Calculated properties

| crystal | symmetry | case | functional | remark | result | lab value |
|---|---|---|---|---|---|---|
| Ti3GeC2 | P63/mmc | - | HSEsol | - | G (polycrystalline average) 153 GPa; isotropic Young's modulus 368 GPa; isotropic Poisson ratio ν 0.201; elastic stiffness c11 414 GPa; elastic stiffness c12 109 GPa; elastic stiffness c13 104 GPa | shear modulus 142 GPa, Young's modulus 321 GPa (300 K, resonant ultrasound spectroscopy), Poisson's ratio 0.196 (polycrystal, 298 K, resonant ultrasound spectroscopy) |
| tetragonal Ti2FeNiPt2Ga2 | P-4m2 | - | r²SCAN | - | bulk modulus 188 GPa | - |
| TaFe9Al2 | P4/mmm | - | r²SCAN | - | partial DOS of Ta 5d states at EF per eV and Ta atom 0.25; partial DOS of Fe 3d states at EF per eV and Fe atom 0.37; partial DOS of Al 3p states at EF per eV and Al atom 0.26 | - |
| monoclinic S5I2O18 | C2/c | - | r2SCAN+rVV10 | - | conduction-band effective mass 2.20 m₀ | - |
| Ni7Pd5 | C2/m | - | r²SCAN | - | single-crystal elastic constant C11 295 GPa; single-crystal elastic constant C12 148 GPa; single-crystal elastic constant C13 113 GPa; single-crystal elastic constant C22 296 GPa; single-crystal elastic constant C23 121 GPa; single-crystal elastic constant C33 310 GPa | - |
| zinc-blende SiGe | F-43m | Sb on Si's site next to a vacancy of Si, an ordered alloy | HSE06 | Sb_Si–v_Si(-1) can rearrange into a lower defect; Sb_Si–v_Si can rearrange into a lower defect | Eb ((Sb_{Si}–V_{Si})⁻¹ formed from Sb_{Si}⁺¹ + V_{Si}⁻², positive if bound) 0.84 eV | - |
| trigonal Te(10-10) grown on cubic BaZrO3(100) | - | - | r2SCAN+rVV10 with HSE06 band edges | - | valence band discontinuity ΔEv (positive if higher in Te) 2.06 eV; conduction band discontinuity ΔEc (positive if higher in Te) -2.21 eV | - |
| tetragonal Pd15AlSn4 | P4/mmm | - | r²SCAN | - | partial DOS of Pd 4d states at EF per eV and Pd atom 0.49; partial DOS of Al 3p states at EF per eV and Al atom 0.16; partial DOS of Sn 5s states at EF per eV and Sn atom 0.11; partial DOS of Sn 5p states at EF per eV and Sn atom 0.21 | - |